1. InLaS2 (R-3m, no. 166): MACE-MPA-0 (machine-learned potential) atomic volume 28 Å³/atom
2. Sr3Cu4Zn4 (C2/m, no. 12): r²SCAN atomic volume 22 Å³/atom
3. Fr2MnF4 (I4/mmm, no. 139): r²SCAN+U atomic volume 21 Å³/atom
4. RbZnInAs2 (Pnma): HSE06+D3 atomic volume 25 Å³/atom
5. brookite (TiO2): GFN1-xTB (tight binding) atomic volume 10 Å³/atom; vs measured: volume = 10.72 Å³/atom (diffraction)
6. D022 VPt3: r²SCAN+D4 atomic volume 15 Å³/atom; vs measured: volume = 14.58 Å³/atom (diffraction)
7. LiFe(CO3)(SO4) (P2_1, no. 4): r²SCAN+U atomic volume 14 Å³/atom
8. C9H9N3O4 (P-1, no. 2): r²SCAN+rVV10 atomic volume 9 Å³/atom